DFT results

Experimentally, KSnAs (P63mc) has a volume of 31.13 Å³/atom (diffraction). KSnAs (P6₃mc, no. 186) was studied in DFT (PBE), where its V/N equals 33 Å³ per atom.